DFT results

Formula & Symmetry & Case & Method & Remark & Result & lab value \\
\hline
Mg2Cd2S3Se & Cm & - & HSE06 hybrid DFT & - & calculated band gap 2.97 eV & - \\
Cu1 Ir1 O6 Sr1 & C2, monoclinic & - & r2SCAN meta-GGA & - & energy above hull 83 meV/atom; cohesive energy 4.52 eV/atom; density 5.99 g/cm³; formation energy with spin-orbit coupling -1.210 eV/atom & - \\
Ir1 La6 Pt5 & C2/m, monoclinic & - & r2SCAN meta-GGA & - & electrons per atom (filled shells, Pt 5d) 9.0; band centre from the Fermi level (filled shells, Pt 5d) -3.29 eV & - \\
Ba5 Rh3 & P63/mcm, hexagonal & - & r2SCAN meta-GGA & - & unscreened plasma energy of free electrons 2.05 eV; least unscreened plasma energy over polarisations 1.82 eV; lowest plasmon 5.34 eV; sunlight absorbed by an opaque piece 46 %; daylight through a 10 nm film 27 %; width of hyperbolic range 0.00 eV & - \\
Cd3 Se4 Te4 Zn5 & R3m, rhombohedral & -2.25% strain applied along the [0001] axis & PET-OMAD-S (machine-learned potential) & - & volume 27.1 Å³/atom & - \\
La2 O6 W1 & P2/c, monoclinic & - & r2SCAN meta-GGA & - & electron effective mass 4.80 m_e & - \\
Mo2 Pd1 V3 & P4/mmm, tetragonal & - & r2SCAN meta-GGA & - & volume 14.4 Å³/atom & - \\
K2PdCl4 & P4/mmm & - & HSE06 hybrid DFT & - & calculated band gap 3.09 eV & optical gap 1.83 eV (single crystal, 8 K, optical absorption) \\
β-Al1.25In0.25Ga0.5O3/β-In0.25Al0.75GaO3 interface (substrate: β-AlIn0.25Ga0.75O3(010)) & - & - & a dielectric-dependent hybrid + SOC & this method failed a lab check: barrier for holes & hole barrier from the first layer into the second -0.154 eV & - \\
Cu2 O2 Sr1 & I41/amd, tetragonal & electron carriers & PBEsol on HSE06 bands + SOC & - & drift mobility at 300 K 130 cm²/(V s); weighted mobility at 300 K 21 cm²/(V s); diffusion coefficient at 300 K 3.4 cm²/s; momentum relaxation time at 300 K 24 fs; acoustic branches share of resistance to nearest 5 percent 0.00; conductivity mass at 300 K 0.34 m_e & - \\
CdI2-type nickel dioxide & - & Co substitutional on Ni & r2SCAN+rVV10, against HSE06's band edges & - & defect's donor level, below the conduction-band bottom 1.96 eV; defect's acceptor level, above the valence-band top 1.76 eV; defect's deepest level, from the nearer band edge 0.73 eV; peak of the defect's emission 1.68 eV; defect's classical barrier to capture 9.69 eV & - \\
B2 Ca3 N4 & Pnnm, orthorhombic & - & r2SCAN + SOC & - & r2SCAN gap with the coupling 2.91 eV & - \\
Ag(001) on a MoSi-ended A15-type Mo3Si(001) substrate & - & - & r2SCAN+rVV10 & - & work of separation 2.40 J/m²; work of adhesion (at most twice the metal's surface energy) 2.40 J/m²; contact angle 31 degrees; spacing 2.25 Å & - \\
Fe1 Ge1 O6 Sb1 & P-31c, trigonal & - & r2SCAN+U & - & bulk over shear modulus 1.90; longitudinal sound speed 7.42 km/s; transverse sound speed 4.13 km/s; mean sound speed 4.60 km/s; Debye temperature 625 K; minimum lattice thermal conductivity 1.8 W/(m K) & - \\
C3H6N10O & P21/c, monoclinic & - & r2SCAN+rVV10 & - & energy above hull 357 meV/atom; cohesive energy 4.34 eV/atom; density 1.72 g/cm³ & - \\
F3 Sn1 & P42/mcm, tetragonal & - & HSE06 hybrid DFT & - & calculated least direct gap 4.14 eV; calculated band gap with spin-orbit coupling 4.12 eV; calculated least direct gap with spin-orbit coupling 4.12 eV & - \\